Calculated properties

According to r2SCAN+rVV10, C9H7CrNO3 (P-1) has a convex hull distance ΔE_hull of 322 meV/atom, an energy of cohesion of 5.19 eV/atom and a mass per unit volume of 1.78 g/cm³. At the r2SCAN+rVV10 level, rhombohedral bismuth selenide (Bi3Se4) (R-3m, #166) shows an average volume per atom of 29.1 Å^3/atom. In the lab, it shows a volume of 29.67 Å³/atom (diffraction).